Calculated properties

rock-salt BaTe
functional: MACE-MPA-0 (machine-learned potential)
mean atomic volume: 44.4 Å³/atom
observed: volume = 42.62 Å³/atom (diffraction)

NaLuO<sub>2</sub> (R-3m, No. 166)
functional: r2SCAN+rVV10
mean atomic volume: 12.9 Å³/atom

ε-TiH<sub>2</sub>
functional: GGA-PBE
mean atomic volume: 7.2 Å³/atom
observed: volume = 7.25 Å³/atom (diffraction)

B11 TiAu (P4/nmm, No. 129)
functional: SCAN
mean atomic volume: 16.5 Å³/atom
observed: TiAu (Pm-3m): volume = 17.23 Å³/atom (diffraction)

Ba<sub>4</sub>TiPo<sub>3</sub>O<sub>12</sub> (R3, No. 146)
functional: HSE
mean atomic volume: 16.2 Å³/atom

CaMoO3 (Pnma), no spin
functional: r²SCAN
mean atomic volume: 11.7 Å³/atom
observed: CaMoO3 (Pnma): volume = 11.84 Å³/atom (diffraction)

Ca<sub>3</sub>Cu<sub>2</sub>O<sub>4</sub>Br<sub>2</sub> (I4/mmm, No. 139)
functional: optB86b-vdW
mean atomic volume: 15.8 Å³/atom

LiBeBN<sub>2</sub> (Pmm2, No. 25)
functional: r²SCAN
mean atomic volume: 8.8 Å³/atom

KLi2Gd2As3 (P-6m2)
functional: r²SCAN
mean atomic volume: 24.1 Å³/atom

ordered Hg<sub>0.25</sub>Zn<sub>0.75</sub>S (Pm, No. 6), +1% isotropic strain within the (010) plane
functional: PET-OMAD-S (machine-learned potential)
mean atomic volume: 20.8 Å³/atom

UTcC<sub>2</sub> (Pnma, No. 62)
functional: r²SCAN
mean atomic volume: 12.3 Å³/atom

CuAuTe (Cmcm, No. 63)
functional: r2SCAN+rVV10
mean atomic volume: 22.1 Å³/atom